{"compound": "Ag3Br2F6Ge", "space_group": "C2/m", "method": "hybrid DFT (HSE06)", "calculated band-gap energy [eV]": 0.0}
{"compound": "SrO (strontium oxide)", "space_group": "P6_3/mmc", "system": "at the lattice parameters of BaO", "experimental value": "unstrained SrO (rocksalt, Fm-3m): band gap 6.1 eV (powder, O K-edge XES and XAS)", "method": "GLLB-SC", "calculated band-gap energy [eV]": 5.2}
{"compound": "Sr5PbSe6 (strontium lead selenide)", "space_group": "C2/m", "method": "hybrid DFT (HSE06)", "calculated band-gap energy [eV]": 3.2}
{"compound": "CrRu2MgZn", "space_group": "Pmmn", "system": "+2.25% biaxial strain in the (100) plane", "method": "r2SCAN+SOC", "calculated band-gap energy [eV]": 0.0}
{"compound": "NiPdS4 (nickel palladium sulfide)", "space_group": "C2/c", "method": "hybrid DFT (HSE06)", "calculated band-gap energy [eV]": 1.1}
{"compound": "Ba2BiInS5 (barium bismuth indium sulfide)", "space_group": "Cmc2_1", "system": "geometry optimized at the r²SCAN+rVV10 level", "experimental value": "band gap 1.55 eV", "method": "mTASK", "calculated band-gap energy [eV]": 2.8}
{"compound": "Ba5BrO15Re3", "space_group": "P6_3cm", "method": "hybrid DFT (HSE06)", "calculated band-gap energy [eV]": 4.0}
{"compound": "BLiSe2", "space_group": "I-42d", "method": "HSE03", "calculated band-gap energy [eV]": 2.6}
{"compound": "La2Y3N4", "space_group": "C2/m", "method": "hybrid DFT (HSE06)", "calculated band-gap energy [eV]": 0.0}
{"compound": "SrMg2Cu intermetallic", "space_group": "Cmcm", "method": "BEEF-vdW", "calculated band-gap energy [eV]": 0.0}
{"compound": "GdIrCl6 (gadolinium iridium chloride)", "space_group": "C2", "method": "hybrid DFT (HSE06)", "calculated band-gap energy [eV]": 3.5}
{"compound": "GaPaSnO6 (gallium protactinium tin oxide)", "space_group": "P-31c", "method": "hybrid DFT (HSE06)", "calculated band-gap energy [eV]": 4.7}
{"compound": "CmPS3", "space_group": "P2_1/c", "method": "r2SCAN+rVV10", "calculated band-gap energy [eV]": 2.2}
{"compound": "CaTe (calcium telluride)", "space_group": "P6_3/mmc", "system": "+0.5% [1-100] uniaxial strain", "experimental value": "unstrained CaTe (Fm-3m): optical gap 4.1 eV", "method": "DD-r2SCANH", "calculated band-gap energy [eV]": 2.9}
{"compound": "LaAgZnF6", "space_group": "P42nm", "method": "hybrid DFT (HSE06)", "calculated band-gap energy [eV]": 4.7}
{"compound": "HfS7Se3Sn4", "space_group": "P3m1", "method": "DFT (LDA)", "calculated band-gap energy [eV]": 0.6}
{"compound": "ordered Ta0.5Nb2.5W", "space_group": "I4/mmm", "method": "hybrid DFT (HSE06)", "calculated band-gap energy [eV]": 0.0}
{"compound": "GdV2O4 (gadolinium vanadium oxide)", "space_group": "C2", "method": "hybrid DFT (HSE06)", "calculated band-gap energy [eV]": 1.5}
{"compound": "MnSO3·3H2O", "space_group": "P2_12_12_1", "method": "hybrid DFT (HSE06)", "calculated band-gap energy [eV]": 6.1}
{"compound": "C16H11BrO", "space_group": "P2_1/c", "system": "under an applied pressure of 3 GPa", "method": "HISS", "calculated band-gap energy [eV]": 2.7}
{"compound": "Cs2NaMoBr6 (cesium sodium molybdenum bromide)", "space_group": "Fm-3m", "method": "hybrid DFT (HSE06)", "calculated band-gap energy [eV]": 3.1}
{"compound": "AgCuSnTe3 (silver copper tin telluride)", "space_group": "P2_1/m", "system": "(0 1 0) slab, film 4.3 angstroms in thickness", "method": "HISS", "calculated band-gap energy [eV]": 0.5}
{"compound": "NaAuO2 (sodium gold oxide)", "space_group": "C2/m", "method": "hybrid DFT (HSE06)", "calculated band-gap energy [eV]": 3.0}
{"compound": "CsKTl2I4 (cesium potassium thallium iodide)", "space_group": "P2/m", "method": "hybrid DFT (HSE06)", "calculated band-gap energy [eV]": 3.6}